PBEsol+DMFT predicts that α-titanium (Ti) (uniaxially strained by -2.4% along [1-100], zero transverse strain) has an electronic specific heat coefficient of 2.666 mJ/(mol K²). In experiments on unstrained Ti (P63/mmc), the Sommerfeld coefficient is 3.35 mJ/(mol K²) (normal state, low-temperature heat capacity).

PBEsol+DMFT predicts that the Hf$_{2}$Mo$_{2}$C$_{3}$(0 0 1) surface (C2/m, #12) (film thickness 10.4 Å) has an electronic specific heat coefficient of 11.844 mJ/(mol K²).

PBEsol+DMFT gives delta-Al3Ni2 (P-3m1) an electronic specific heat coefficient of 3.515 mJ/(mol K²).

PBEsol+DMFT gives Ta$_{2}$WNbC$_{2}$ (Pm, #6) an electronic specific heat coefficient of 5.532 mJ/(mol K²).

PBEsol+DMFT predicts that V$_{2}$Pt$_{2}$Se$_{5}$Te$_{3}$ (P3m1, #156) has an electronic specific heat coefficient of 86.44 mJ/(mol K²).

PBEsol+DMFT predicts that MnGa$_{4}$ (Im-3m, #229) (+1% biaxial strain parallel to (110)) (remark: not the ground state) has an electronic specific heat coefficient of 17.700 mJ/(mol K²). In the lab, MnGa4 (Im-3m) shows a Sommerfeld coefficient of 9.15 mJ/(mol K²) (at low temperatures, by relaxation calorimetry, on several crystals glued together).

PBEsol+DMFT predicts that HfNi$_{7}$ (P-6m2, #187) has an electronic specific heat coefficient of 65.224 mJ/(mol K²).

PBEsol+DMFT predicts that SrNi$_{2}$Si$_{2}$N (I4/mmm, #139) has an electronic specific heat coefficient of 6.030 mJ/(mol K²).

PBEsol+DMFT gives Nb4O5 (P42/nmc) (-1.6% biaxial strain in the (110) plane) an electronic specific heat coefficient of 4.401 mJ/(mol K²).

PBEsol+DMFT predicts that Hf$_{2}$FeN (P6$_{3}$/mmc, #194) has an electronic specific heat coefficient of 9.304 mJ/(mol K²).

PBEsol+DMFT predicts that rhombohedral LaCuO$_{3}$ (uniaxially strained by -3% along [0001], zero transverse strain) has an electronic specific heat coefficient of 3.545 mJ/(mol K²).

PBEsol+DMFT gives ZrNbNi2Ge4 (P4mm) an electronic specific heat coefficient of 21.344 mJ/(mol K²).